r2SCAN meta-GGA predicts that CaPtV2O8 [P-3m1] has a stiffness coefficient c11 of 157 GPa, a stiffness coefficient c12 of 87.3 GPa, a stiffness coefficient c13 of 63.8 GPa, a stiffness coefficient c33 of 115 GPa, a stiffness coefficient c44 of 17.1 GPa and a stiffness coefficient c14 of 12.1 GPa. r2SCAN meta-GGA predicts that GeTe₂ [I4̄2d] (carriers: holes, per-atom: 0.1) has a superconducting Tc at 0.1 holes/atom (r2SCAN) of 2.0 K, a Tc (anisotropic, r2SCAN, 0.1 holes/atom) of 2.3 K, a r2SCAN electron-phonon coupling constant λ at a doping of 0.1 holes per atom of 0.71 and a logarithmic average phonon frequency ω_log at 0.1 holes per atom in r2SCAN of 5.4 meV. r2SCAN meta-GGA predicts that MgZr₂Ag intermetallic [P4mm] has a modulus of rigidity of 37 GPa and a Young modulus of 97 GPa. r2SCAN meta-GGA predicts that TaPt₁₄Cu intermetallic [P4/mmm] has a magnitude of CQ(Cu) of 5.40 MHz and a frequency of the uppermost Cu NQR line of 2.70 MHz. r2SCAN meta-GGA predicts that a (101) slab of barium iridium phosphide (BaIr₂P₂) [I4/mmm] (terminated by P over Ir) has a directionally averaged tensile surface stress of -0.2 N/m. r2SCAN meta-GGA predicts that a MgAu contact on SiGe(110) has an interface energy of 0.83 J/m2. r2SCAN meta-GGA predicts that Zr3IrC [Cmcm] has a mean imaginary part of the interband dielectric function from 800 to 2500 nm of 40. r2SCAN meta-GGA gives CaLa₂YCo intermetallic [P4/mmm] a Vzz(Ca) of -0.17 ×10²¹ V/m², an EFG asymmetry parameter η at the Ca site of 0.00, a magnitude of CQ(Ca) of 0.164 MHz, a frequency of the uppermost Ca NQR line of 0.035 MHz, a Vzz(La) of -6.69 ×10²¹ V/m² and an EFG asymmetry parameter η at the La site of 0.57. r2SCAN+rVV10 shifted to the HSE06 gap gives rubidium potassium cadmium arsenide (Rb₂K₂CdAs₂) [R3̄m] a static refractive index n(0) of 2.33, an optical dielectric constant of 5.43, an index of refraction at 589 nm of 2.92, a zero-frequency electronic birefringence Δn(0) of 0.556, a birefringence at a wavelength of 589 nm of 1.094 and a photon energy at which the direct absorption coefficient reaches 1 μm⁻¹ of 1.89 eV. r2SCAN meta-GGA predicts that AuSiAs [R3m] has a V/N of 23 Å3/atom. r2SCAN meta-GGA predicts that Sr₆Au₅ intermetallic [Immm] has a 400–700 nm absorption cross section per volume of a sphere in water in the small-particle limit of 45 μm²/μm³ and a 700–1350 nm absorption cross section per volume of a sphere in water in the small-particle limit of 6.7 μm²/μm³. PET-OMAD-S (machine-learned potential) gives MoSi [Pnma] a V/N of 15 Å3/atom. r2SCAN meta-GGA predicts that Cu5AuZn6 [Cmmm] has a N(EF) of 0.24 per eV per atom. r2SCAN meta-GGA predicts that corundum-type Ga₂O₃ has a modulus of rigidity of 104 GPa and a Young modulus of 271 GPa. As measured, Ga2O3 (C2/m) has a shear modulus of 79.9 GPa (single crystal, resonant ultrasound spectroscopy). As measured, Ga2O3 (R-3c) has a Young's modulus of 283.4 GPa (film, (0001) face, nanoindentation). r2SCAN meta-GGA predicts that SrSc₄Si₅O₁₇ [P2₁/m] (for T = 600 K) has a phononic part of the thermal conductivity of 2.5 W/mK, an isotopically pure lattice thermal conductivity of 2.5 W/mK, a phonon thermal conductivity for a grain size of 100 nm of 2.2 W/mK, a lattice heat diffusivity of 0.81 mm²/s, a heat capacity at constant volume (Cv) of 3.07 MJ/(m³ K) and a mode-heat-capacity-weighted average anharmonic linewidth as a percentage of frequency of 3.9. r2SCAN meta-GGA gives Pd8Bi [I4/mmm] a modulus of rigidity of 33.4 GPa, a Young modulus of 93.9 GPa, a Poisson ratio of 0.41, a volumetric mass density of 12.3 g/cm^3, a bulk modulus under hydrostatic loading of 166 GPa and a universal anisotropy of 3.8.